DFT results

Measurements on Mn0.5Zn0.5Fe2O4 (alloy, spinel, Fd-3m) find a density of 5240.5 kg/m³ (powder, nanostructure, X-ray density, nanocrystalline, nominal composition, secondary Fe2O3 phase present, X-ray diffraction). With r2SCAN+U, we obtain for ZnMnFe₄O₈ in No. 216 a shear modulus of 69.5 GPa, a Young's modulus of 185 GPa, a Poisson's ratio (μ) of 0.33, a density ρ of 5.12 g cm⁻³, a bulk modulus B of 178 GPa and a universal anisotropy factor AU of 0.46.
In the lab, FeNi3 (Pm-3m) shows a volume of 11.14 Å³/atom (diffraction). With LDA, we obtain for L12 FeNi3 in Pm-3m a mean atomic volume of 10.2 Å3/atom.
With PET-MAD-S 1.6+D3(BJ) (machine-learned potential), we obtain for BaAl2O4 in P6322 (-0.75% uniaxial strain along [1-100]) a lowest zone-centre optic mode frequency (negative when imaginary) of 75.07 cm-1.
With MACE-MPA-0 (machine-learned potential), we obtain for Ag₃Cd₂BiO₆ in No. 12 a G_VRH of 22.40 GPa, an aggregate Young's modulus Y (VRH) of 61.67 GPa, an isotropic Poisson ratio (VRH) of 0.377, a longitudinal sound speed in the polycrystalline material of 3.995 km/s, a S-wave velocity of the polycrystalline material of 1.777 km/s and a Debye temperature ΘD from the average sound velocity of 233.8 K.
Calculations on DyCuOSe in No. 129 with r2SCAN yield an rms atomic displacement of dysprosium per Cartesian direction at 0 K of 0.031 Å, an rms atomic displacement of copper per Cartesian direction at 0 K of 0.058 Å, an rms atomic displacement of oxygen per Cartesian direction at 0 K of 0.052 Å and an rms atomic displacement of selenium per Cartesian direction at 0 K of 0.043 Å.
Calculations on Y3Ni3Ga in Cmcm with r2SCAN yield a hyperbolic bandwidth of 0.00 eV and an average interband dielectric loss factor ε″ over the 800–2500 nm band of 42.
With PET-OMat-S (machine-learned potential), we obtain for Ta₂AsP in No. 44 (superlattice with 1/1 periodicity) a Debye temperature ΘD from the average sound velocity of 390.2 K.
With r2SCAN, we obtain for T′-La₂PdO₄ in No. 139 a L* value of 44, an a* value of -1, a CIE 1976 b* coordinate of -6 and a C* of 6.
With r2SCAN, we obtain for Zr2ON2 in P1 (remark: signs depend on the cell's orientation) a piezoelectric charge constant (d11) of -0.4 pC/N, a piezoelectric charge constant (d12) of 0.2 pC/N, a piezoelectric charge constant (d13) of 0.1 pC/N, a piezoelectric charge constant (d14) of -0.2 pC/N, a piezoelectric charge constant (d15) of -0.3 pC/N and a piezoelectric charge constant (d16) of 0.7 pC/N.
Calculations on Rb₂CaZnAs₂ in No. 72 with HSE06 yield a computed smallest direct band-gap energy Eg,dir of 1.84 eV and a computed Eg^SOC of 1.52 eV.
Calculations on SrAgAu₂Zn in No. 119 with r2SCAN yield a real dielectric function ε1(633 nm) of -12 and an optical dielectric constant (imaginary part, 633 nm) of 8.7.
Calculations on FrInBr3 in P-3 with r2SCAN+rVV10 yield a mean atomic volume of 40.2 Å3/atom.
With PBEsol, we obtain for ZrPdGeSi in No. 31 a Debye temperature ΘD from the average sound velocity of 268.2 K.
With r2SCAN with HSE06 band edges, we obtain for interstitial O in BaAs₂O₆ in No. 15 (in the growth regime where the defect forms most readily) a formation energy with the Fermi level at midgap of 3.10 eV.
With r2SCAN+rVV10, we obtain for In₃NpBr₇ in No. 8 a Np magnetic moment of 3.06 Bohr magnetons.
With r2SCAN+rVV10 with HSE06 band edges, we obtain for Cr at the Ga position in Sr₂GaSiP in No. 11 an acceptor ionization energy (−/0) of 0.41 eV and a transition level ε(−/0) measured down from the CBM of 0.03 eV.
With PBEsol+DMFT at 600 K with a fixed double counting, we obtain for La₂Ni in No. 12 a magnetic-ion contribution to the states at the poorer edge of the DMFT gap (0 if there is no gap or a wide band sets it) of 0.00 %.
With r2SCAN, we obtain for Y₅Ag₂Bi in No. 140 a mean atomic volume of 27.5 Å3/atom.
Calculations on a (11-20) slab of ternary skutterudite Rh₂Ge₃Se₃ (outermost layer Ge, subsurface Ge₂Se₂, from the bulk band edges) with HSE06 yield a surface ionisation energy of 4.77 eV.
Calculations on Hg₃AsS₄Br in No. 186 with r2SCAN, corrected for spin-orbit coupling yield a formation enthalpy of -0.29 eV atom⁻¹.
With r2SCAN+rVV10, we obtain for La₆CuTe₅ in No. 12 a per-atom electron population of the occupied Te(5s) states of 1.6, a mean energy of the filled tellurium 5s states measured from the Fermi level of -12.05 eV, a per-atom electron population of the occupied Te(5p) states of 4.4 and a mean energy of the filled tellurium 5p states measured from the Fermi level of -3.79 eV.
In the lab, GeS2 (amorphous) shows a refractive index of 2.2 (at 589 nm). Calculations on GeS₂ in No. 92 with PBEsol yield a lowest zone-centre optic mode frequency (negative when imaginary) of 47.90 cm-1, an average high-frequency dielectric constant of 6.702, a zero-frequency electronic refractive index (directional average) of 2.589 and a birefringence (ne − no) of -0.069.
Calculations on ScAg₂Zn in No. 216 with r2SCAN yield a real dielectric function ε1(633 nm) of -4.6 and an optical dielectric constant (imaginary part, 633 nm) of 8.0.
Calculations on cubic ThN (100) on fcc Cu (110), coincidence cell 4 with r2SCAN+rVV10 yield a W_sep of 2.82 J m⁻², a shortest distance across the interface of 2.13 Å and a Φ(ThN) − Φ(Cu) of -2.01 eV.
With r2SCAN+rVV10, we obtain for C₁₀H₁₂S₄ in No. 2 an electron effective mass along a direction 13° from [111] of 2.0 m_e, an electron effective mass along a direction 9° from [1−11] of 3.1 m_e and an electron effective mass along a direction 9° from [10−1] of 39 m_e.
Calculations on interstitial Mo in Mg₃MoN₄ in No. 31 (reservoirs: phases into which the host would decompose) with r2SCAN with HSE06 band edges (remark: further charges may be stable) yield a formation energy with the Fermi level at midgap of 5.19 eV.
In experiments on GeSe2 (amorphous), the shear modulus is 10 GPa and the Young's modulus is 27.5 GPa. Calculations on GeSe2 in P41212 with rev-vdW-DF2 yield a G_VRH of 13.66 GPa, an aggregate Young's modulus Y (VRH) of 34.04 GPa, an elastic tensor component C11 of 55.59 GPa, an elastic tensor component C12 of -1.09 GPa and an elastic tensor component C13 of 17.35 GPa.
Calculations on B1 NbC with WC yield a density of states within about 0.4 eV of the Fermi energy of 0.370 states/eV per atom.
Calculations on C₉H₁₇NO₄ in No. 4 with r2SCAN+rVV10 yield a H–O nearest-neighbor distance of 0.98 Å, a C–H nearest-neighbor distance of 1.09 Å and a C–N nearest-neighbor distance of 1.46 Å.
With LDA, we obtain for MgRu₂CoC in No. 123 a mean atomic volume of 11.8 Å3/atom.
Calculations on the (100) surface of BaS3 in P-421m (ending in S over BaS) with r2SCAN+rVV10 yield an E_surf of 0.59 J m⁻².
Calculations on CaBeF₄ in No. 88 with r2SCAN yield a density ρ of 3.204 g cm⁻³, a mean distance to the closest neighbouring atom of 1.694 Å, a length of lattice vector a of 4.834 Å and a c lattice constant of 11.10 Å.